Calculated properties

Calculations on tetragonal Mg2Ag3 [#139] with DFT-r2SCAN yield an absorption of a small sphere in water (400 to 700 nm) of 20 μm²/μm³ and an absorption of a small sphere in water (700 to 1350 nm) of 1.3 μm²/μm³.
With rSCAN, we obtain for trigonal Ba2SrAl2SnO9 [#164] a calculated band gap of 0.00 eV.
With r²SCAN+rVV10, we obtain for monoclinic CsTlZnI4 [#11] a calculated least direct gap with spin-orbit coupling of 3.09 eV.
Calculations on tetragonal AlScCu2O2Te2 [#99] with MACE-MPA-0 (machine-learned potential) yield a lowest optical phonon at the zone centre (negative if imaginary) of 28.77 cm⁻¹.
Calculations on amorphous Si89N6H5 at 2.215 g/cm³ with r²SCAN+rVV10 (remark: a learned potential made the glass) yield a Young's modulus of 107.107 GPa, a mean bond length of 2.316 Å, a formation energy of 0.173 eV/atom and a pressure of -1.688 GPa.
With DFT-r2SCAN, we obtain for La4PtIn12 [Im-3m] a unscreened plasma energy of free electrons of 3.20 eV, a lowest plasmon of 11.81 eV, a plasmonic quality −ε1/ε2 at 633 nm of 0.55, a sunlight absorbed by an opaque piece of 33 %, a daylight through a 10 nm film of 21 % and a mean interband ε2 from 800 to 2500 nm of 52.
Calculations on monoclinic Cu2HfTe3 [#12] with DFT-r2SCAN yield a static dielectric constant of 17.8.
Calculations on trigonal Fe9Al2Ga [#164] with SevenNet-l3i5 (machine-learned potential) yield a shear modulus (Hill average) of 62.31 GPa, a Young's modulus (Hill average) of 168.4 GPa, a highest zone-centre vibration of the computed cell of 338.0 cm⁻¹, an energy of mixing from Fe3Ga and Fe3Al in the Pm-3m structure of -4.883 meV/atom, a Poisson's ratio (Hill average) of 0.352 and a longitudinal speed of sound in a polycrystal of 6.179 km/s.
With r²SCAN shifted to the HSE06 gap, we obtain for NaCr3V2Se8 [C2/m] a refractive index at 589 nm (at 8° from c) of 3.04, a refractive index at 589 nm (along b) of 3.42 and a refractive index at 589 nm (nearly perpendicular to the bc plane) of 3.70.
Calculations on monoclinic Sr2BiIrO6 [#14] with DFT-r2SCAN yield a calculated band gap with spin-orbit coupling of 0.00 eV.
With DFT-r2SCAN, we obtain for orthorhombic Ni8As2P [#71] a states at the Fermi level of 0.58 per eV per atom.
When MgAl2O4 (Fd-3m) is measured, the Debye temperature is 879 K (from elastic constants, from Voigt-Reuss-Hill speeds of measured elastic constants). When MgAl2O4 (spinel, Fd-3m) is measured, the longitudinal speed of sound is 9730 m/s, or 9.73 km/s (polycrystal) and the transverse speed of sound is 5.522 km/s (single crystal, 298 K, natural spinel disordered by heat treatment, isotropic average from single-crystal elastic constants, resonant ultrasound). With DFT-r2SCAN, we obtain for calcium ferrite-type MgAl2O4 [Pnma] a bulk over shear modulus of 1.63, a longitudinal sound speed of 9.99 km/s, a transverse sound speed of 5.81 km/s, a mean sound speed of 6.44 km/s, a Debye temperature of 938 K and a minimum lattice thermal conductivity of 2.9 W/(m K).